r²SCAN+rVV10 shifted to the HSE06 gap gives Y2NICl2 [#12] a principal index of refraction at λ = 589 nm with vibration direction 8° from c of 2.07, a RI at 589 nm (along b) of 2.08 and a 589 nm index of refraction with vibration direction approximately normal to (100) of 2.11. As measured, unstrained BeH2 (phase not stated) has a refractive index of 1.648 (at 589 nm). G0W0+BSE gives BeH2 [I-42d] (-3.6% uniaxial strain along [100], other dimensions held) a binding energy of the first direct exciton of 0.844 eV, a lowest optically allowed excitonic transition energy of 7.931 eV and a BSE refractive index at 589 nm of 1.815. r²SCAN+U gives Ni3NaO6 [#12] (remark: the magnetic order is undecided) a net spin moment of 0.10 μ_B/atom. DFT-HSE06 predicts that a PtCuSr3O6(001) slab [#15] (outermost layer a half layer of O, subsurface a half layer of Pt, O, a half layer of O and Sr, from the bulk band edges) has a conduction band minimum below the vacuum level of 2.62 eV. r²SCAN+rVV10 gives Rb2CsSb2Br9 [#164] a calculated energy band gap of 1.96 eV. DFT-r2SCAN gives calcite-type ytterbium borate an Yb magnetic moment of 0.93 Bohr magnetons. DFT-r2SCAN predicts that Sn4Ni4Y3 [#71] has an ε2 at 3 eV excluding the intraband (Drude) term of 11 and an ε2 at 5 eV excluding the intraband (Drude) term of 9.1. vdW-DF3-opt2 gives PbAlTe3 [#162] a lowest ω_opt(Γ) (< 0 if imaginary) of -35.65 cm⁻¹. DFT-r2SCAN gives Au2CuPS4 [#1] a VB1–VB2 splitting of 0.49 eV. DFT-r2SCAN gives Ca2MnAlSe5 [Cmc21] a Mn 3d orbital occupancy per atom of 5.3, an occupied Mn 3d band centre relative to EF of -3.34 eV, an Al 3p orbital occupancy per atom of 1.7, a Se 4p orbital occupancy per atom of 5.0 and an occupied Se 4p band centre relative to EF of -2.72 eV. Experimentally, Cu4O9P2 (P-1) has a volume of 11.21 Å³/atom (diffraction). DFT-r2SCAN gives Cu4O9P2 [#2] a V/N of 11.3 Å^3/atom. r²SCAN+U shifted to the HSE06 gap predicts that InFeSr2O5 [#36] has a direct absorption onset at α = 1 μm⁻¹ of 4.32 eV, a calculated absorption edge offset above Eg of 0.15 eV, a direct absorption onset at α = 10 μm⁻¹ of 4.55 eV, an α_dir(589 nm) of 0.00 per μm and an ideal solar cell efficiency for a 0.5 μm thick absorber with direct absorption only of 0.0 %. r²SCAN + SOC predicts that 2H-gallium antimonide (remark: The undoped crystal's own electrons and holes change the coefficient by 10 μV/K or more up to 10¹⁹ per cm³ at 600 K and up to 10¹⁹ at 900 K, and the second set's often at heavier doping and lower temperature too. Those values, of which some even have their sign reversed, hang on the gap, and on giving electrons and holes the same relaxation time. r2SCAN usually makes a gap too narrow. HSE06 gives these bands a gap of 0.50 eV) has a S (undoped, τ ∝ 1/DOS, 600 K) of -165 uV/K and a S (undoped, τ ∝ 1/DOS, 900 K) of -140 uV/K. DFT-r2SCAN gives GaPd8Te2 [#12] a formation energy of -0.36 eV atom⁻¹. DFT-r2SCAN predicts that the (10-10) surface of Zr2GaN [P63/mmc] has an E_vac − EF of 3.57 eV. DFT-r2SCAN gives Rh6IrPd [P4/mmm] an optical dielectric constant (real part, 633 nm) of -37 and an imaginary part of the dielectric constant at a wavelength of 633 nm of 31. MS-B86bl predicts that CH7B3O [#2] has a calculated energy band gap of 4.61 eV. DFT-r2SCAN gives Zr2HfN [#36] a formation energy of -1.03 eV atom⁻¹. DFT-r2SCAN predicts that ordered Na0.5Li0.5BaH3 [#225] has an electron density-of-states effective mass of 0.90 m₀, an effective density of states in the conduction band at 300 K of 2.1e+19 cm^-3, an energy offset of the second conduction band from the first of 0.34 eV, an effective hole mass of 0.57 m₀, a hole DOS effective mass of 1.2 m₀ and a valence band effective density of states Nv at 300 K of 3.1e+19 cm^-3. DFT-r2SCAN gives ordered Ba1.5Sr0.5MgSi2O7 [#8] a maximum Pockels coefficient r_max of 0.58 pm/V, a maximum electro-optic figure of merit n³r of 2.71 pm/V and a max. EO figure of merit n³r/εr (εr parallel to the field) of 0.34 pm/V. DFT-r2SCAN gives InCu [#191] an unscreened plasma energy of the conduction electrons of 6.60 eV, a minimum Drude plasma frequency over polarization directions of 6.31 eV, a lowest plasmon energy ħω_pl of 12.12 eV, a plasmonic FOM (−Re ε/Im ε) at 633 nm of 0.54, a percentage of solar radiation absorbed by an opaque slab of 26 % and a luminous transmittance T_lum for a 10 nm thin film of 17 %. DFT-r2SCAN gives a ZnBaGe(10-11) slab [#194] (outermost layer a half layer of Ba, subsurface Zn) an E_vac − EF of 2.37 eV. DFT-HSE06 gives ZrIn2Se3 [#11] a calculated minimum direct band gap of 0.47 eV, a calculated band gap with SOC of 0.35 eV and a calculated smallest same-k valence-to-conduction gap with SOC of 0.46 eV. DFT-r2SCAN gives PtPd6Mg [#225] a N(EF) of 1.35 per eV per atom. r²SCAN+rVV10 gives amorphous Si85B15 oxynitride with 77% N (remark: a learned potential made the glass) a mass per unit volume of 2.838 g cm⁻³, a Young's modulus of 205.218 GPa, a cation coordination number (mean) of 3.871, a bond length averaged over all bonds of 1.691 Å and an energy of formation from the elements of -1.389 eV atom⁻¹. strained cells' levels (r²SCAN, without spin-orbit coupling) gives indium(III) selenide [#160] (temperature: 600, bands: hse06, carriers: holes, doping: 19) a DP constant for holes of 1.7 eV. DFT-r2SCAN gives Pd2Rh4Sc2B [#139] a N(EF) of 0.72 per eV per atom. r²SCAN+rVV10 gives TbCsS2 [#194] an average net Bader charge per Cs atom of 0.78 e, an average net Bader charge per Tb atom of 1.97 e and an average net Bader charge per S atom of -1.37 e. DFT-r2SCAN predicts that an Al8Mn4Yb(110) slab [#139] (outermost layer a half layer of Mn, subsurface 2 Al) has a local moment on the manganese atoms nearest the surface of 3.87 Bohr magnetons. r²SCAN+rVV10 shifted to the HSE06 gap predicts that SnCu2RbCl8 [#2] has a long-wavelength refractive index of 2.04, an electronic dielectric constant of 4.18, a RI at 589 nm of 1.75, an optical birefringence (λ → ∞) of 0.463, a birefringence at a wavelength of 589 nm of 0.217 and a direct absorption onset at α = 1 μm⁻¹ of 1.07 eV. DFT-HSE06 gives TlBiF6 [P-31c] a calculated energy band gap of 3.94 eV. DFT (LDA) gives a neutral tin-site vacancy (VSn) (site 2 of 5) in ordered SnS1.2Se0.8 [#156] (45-atom supercell, referenced to the pure elements) (remark: doubtful: it includes the strain energy of another functional's geometry) an E_form of 3.21 eV.